compound & method & volume of the conventional unit cell [Å³] \\
\hline
RbNdS2 (R-3m, hexagonal axes, 12 atoms per cell, 293 K, diffraction) & experiment & 348.7 \\
LiRh2O4 (spinel, Fd-3m, Z = 8) & experiment & 605.5 \\
YPtBi (half-Heusler (MgAgAs type), F-43m, 12 atoms per cell, single crystal, X-ray diffraction) & experiment & 292.8 \\
C13H8N3 (P-1, Z = 2, 299 K, diffraction) & experiment & 553.2 \\